crystal & space group & system & theory & V/N [Å³ per atom] & expt. \\
\hline
VO$_2$(M1) & P2$_1$/c & - & r2SCAN+U & 10 & volume = 9.79 Å³/atom (diffraction) \\
T2-MgAl$_2$C$_2$ & P$\bar{3}$m1 & pressurized to 8 GPa & PET-OMat-S (machine-learned potential) & 11 & MgAl2C2 (P-3m1) at ambient pressure: volume = 11.49 Å³/atom (298 K, diffraction) \\